Crystal, Symmetry, Theory, Result, experiment
L12 CrPt3, Pm-3m, r2SCANh, spin moment of Cr 3.32 μB; spin moment of Pt 0.13 μB, "ordered moment 2.88 μB (for Cr, polarized neutron diffraction), ordered moment 0.27 μB (Cu3Au type, for Pt, ordered state)"
Cr3Si, Pm-3n, r2SCANh, spin moment of Cr 3.11 μB, -